Simulation summary

Within a hybrid's calculation of manganese's light (HSE06 ΔSCF on r2SCAN+U's structure, scaled to measurement), olivine-type CaYGaO₄ is found to have an energy of Mn²⁺'s emission of 1.746 eV.

Zn₂SiS₄ in I-42m was studied in a hybrid's calculation of manganese's light (HSE06 ΔSCF on r2SCAN+U's structure, scaled to measurement), where its energy of Mn²⁺'s emission equals 1.998 eV.